gallium(III) selenide (space group P6_1, No. 169), lattice parameters set to Ga2S3 values; r²SCAN; hole effective mass (harmonic mean over directions) 0.420 m_e
Ba2ScTaO6 (space group P4/mmm, No. 123); GGA-PBEsol; atomic volume 13.9 Å^3/atom
NaIn2TiBr6 (space group P-1); r²SCAN+U+rVV10; average electron effective mass 5.30 m_e
CaLaBiTe (space group R3m, No. 160); r²SCAN+rVV10; band gap pressure coefficient -64.7 meV/GPa; computed V(dE_g/dV) 2.85 eV; computed derivative of the smallest direct gap with respect to ln V 2.04 eV; incompressibility K 44.1 GPa
ordered HfSe0.75S1.25 (space group P3m1, No. 156); r²SCAN+D3(BJ); atomic volume 23.5 Å^3/atom
CuInTe2 (space group I-42d); optB88-vdW; bulk modulus B 44 GPa [expt.: bulk modulus = 45 GPa (at room temperature)]
D022 Pd3In; vdW-DF; frequency of the lowest Γ-point optical mode (negative values denote imaginary frequencies) 111.2 1/cm
NiWO4 (space group P2/c), at 600 K; r²SCAN+U; upper cut-off frequency enclosing 50% of the integrated spectral thermal conductivity κ(ω) 73 1/cm; upper cut-off frequency enclosing 90% of the integrated spectral thermal conductivity κ(ω) 293 1/cm
Ti6Sb2S (space group P-62m); r²SCAN; absorption cross section per unit volume of a small sphere in water from 400 to 700 nm 16 μm²/μm³; absorption cross section per unit volume of a small sphere in water from 700 to 1350 nm 3.7 μm²/μm³
beryllium sulfide (space group Imm2, No. 44); r²SCAN; formation energy -1.14 eV/atom [expt.: BeS (F-43m): formation enthalpy = -56.1 kcal/mol (298 K)]
RbKV2Br8 (space group R-3, No. 148); r²SCAN+U+rVV10; net magnetic moment μ 0.33 μB per atom
Bi(0001) on Ta2O5(110) (B-type pentoxide structure); r²SCAN+rVV10 (remark: this method failed a lab check: a work of adhesion's change between two substrates); work of separation 0.420 J m-2; min(W_sep, 2γ_metal) 0.418 J m-2; Young–Dupré contact angle 69.9 °
a-O0.5714In0.1429Ga0.1429Zn0.1429, substitutional gold on the indium site (Au_In), mean over sites; HSE (remark: this method missed its lab check; a learned potential made the glass); ε_vert(+1→0) − E_VBM 1.79 eV; vertical (Franck–Condon) +1 → 0 transition level below the CBM 0.94 eV; ε_vert(-1→0) − E_VBM 0.89 eV; vertical (Franck–Condon) -1 → 0 transition level below the CBM 1.80 eV; ε_vert(-2→-1) − E_VBM 0.67 eV; vertical (Franck–Condon) -2 → -1 transition level below the CBM 2.04 eV
amorphous Hf12.5Al25O62.5, substitutional tungsten impurity at the hafnium site; HSE (remark: this method missed its lab check; a learned potential made the glass); site-to-site standard deviation of the vertical transition level (+2 → +1) relative to the valence band maximum 0.44 eV; site-to-site standard deviation of the vertical transition level (+1 → +2) relative to the valence band maximum 0.33 eV; site-to-site standard deviation of the vertical transition level (+1 → 0) relative to the valence band maximum 0.08 eV; site-to-site standard deviation of the vertical transition level (0 → +1) relative to the valence band maximum 0.27 eV; site-to-site standard deviation of the vertical transition level (0 → -1) relative to the valence band maximum 0.34 eV; site-to-site standard deviation of the vertical transition level (-1 → 0) relative to the valence band maximum 0.27 eV
Pmmn RuB2(110) on I4/mmm Ba2ZrO4(001); r²SCAN+rVV10; d_min (film–substrate) 1.34 Å; interface dipole Δ 2.97 eV
Ti10PdSb5 (space group C2, No. 5), neutral carbon interstitial, 32-site supercell; OFR2; N(E) within ~0.4 eV of E_F 0.881 states/eV per atom
CaCuN (space group P4_2/mmc, No. 131), substitutional magnesium impurity at the copper site, under the most favorable growth conditions for the defect; r²SCAN with HSE06 band edges (remark: further charges may be stable); E_form (E_F at midgap) 0.70 eV
YMgNi2Ga2 (space group P-3m1, No. 164); r²SCAN; mean net atomic charge of Y from Bader analysis 1.73 e; mean net atomic charge of Mg from Bader analysis 1.59 e; mean net atomic charge of Ni from Bader analysis -1.00 e; mean net atomic charge of Ga from Bader analysis -0.66 e
rock salt strontium selenide, substitutional arsenic impurity at the selenium site, under the most favorable growth conditions for the defect; r²SCAN+rVV10 with HSE06 band edges; E_form (E_F at midgap) 0.71 eV
CsAgO (space group I4/mmm, No. 139), substitutional samarium impurity at the silver site; DD-RSH-CAM (remark: further charges may be stable; 4f levels left out); charge-state transition level (+1/+2) referenced to the VBM 2.32 eV; charge-state transition level (+1/+2) under the CBM 1.99 eV; charge-state transition level (0/+1) referenced to the VBM 3.41 eV; charge-state transition level (0/+1) under the CBM 0.90 eV
Zr2BAs (space group P6_3/mmc, No. 194); r²SCAN; ρ 6.34 g/cc; E_hull (compound itself excluded from the hull) 159 meV/atom; energy of cohesion 6.10 eV/atom; density of states at the Fermi energy 0.27 per eV per atom
Ti2GeSi3 (space group Pmmn); r²SCAN; mean net atomic charge of Ti from Bader analysis 1.27 e; mean net atomic charge of Ge from Bader analysis -0.88 e; mean net atomic charge of Si from Bader analysis -0.55 e
HgZnSe2 (space group P-4m2), at 3 GPa; PET-MAD-S 1.6+D3(BJ) (machine-learned potential); atomic volume 24.4 Å^3/atom
BaAg2GeSe4 (space group I222, No. 23); r²SCAN+rVV10 and r²SCAN; single-crystal elastic constant C11 96.8 GPa; single-crystal elastic constant C12 44.8 GPa; single-crystal elastic constant C13 31.7 GPa; single-crystal elastic constant C22 51.4 GPa; single-crystal elastic constant C23 25.0 GPa; single-crystal elastic constant C33 49.2 GPa
Sc3GaO6 (space group R-3); r²SCAN+rVV10; crystal elongation from the Wulff construction 1; flatness of the minimum-surface-energy crystal shape 1; surface area fraction of the dominant form on the equilibrium crystal shape 35 %; weighted surface energy of the Wulff shape 1.66 J m-2; 5 nm particle formation energy -3.313 eV/atom; sphericity of the equilibrium crystal shape 0.936
bilayer with PtSeS on top of SnS; r²SCAN+rVV10 with HSE06 band edges; conduction-band edge of PtSeS above that of SnS -1.14 eV
Mg3SeS2 (space group Immm, No. 71); r²SCAN shifted to the HSE06 gap; threshold energy for direct absorption of 1 per micrometer 4.41 eV; computed absorption threshold measured from the band-gap energy 1.19 eV; threshold energy for direct absorption of 10 per micrometer 5.13 eV; α_direct at λ = 589 nm 0.00 per μm; theoretical maximum power conversion efficiency of a 0.5 μm thick solar cell from direct absorption 0.2 %
ZrPS (space group P4/nmm); r²SCAN; V_zz at the S nucleus -2.05 ×10²¹ V/m²; EFG asymmetry parameter η at the S site 0.00; S quadrupolar coupling magnitude 3.44 MHz; max. NQR freq. (S) 1.72 MHz
TaS4 (space group C2/c, No. 15); r²SCAN+rVV10; closest S–S contact distance 2.07 Å; nearest-neighbour Ta–S distance 2.48 Å
ZrNiSi2 (space group Immm, No. 71); r²SCAN; n(Zr 4d) per atom summed over filled states 3.3; occupied Zr 4d band center relative to the Fermi level -3.06 eV; n(Ni 3d) per atom summed over filled states 8.9; occupied Ni 3d band center relative to the Fermi level -3.29 eV; n(Si 3p) per atom summed over filled states 2.9; occupied Si 3p band center relative to the Fermi level -4.43 eV
AlAsS3 (space group C2/m, No. 12); r²SCAN+rVV10 shifted to the HSE06 gap; computed absorption threshold measured from the band-gap energy 0.05 eV; threshold energy for direct absorption of 10 per micrometer 3.19 eV; α_direct at λ = 589 nm 1.9 per μm; theoretical maximum power conversion efficiency of a 0.5 μm thick solar cell from direct absorption 20.1 %
BaSrCuO3 (space group C2/m, No. 12); r²SCAN+U; E_above_hull 7 meV/atom; ρ 5.92 g/cc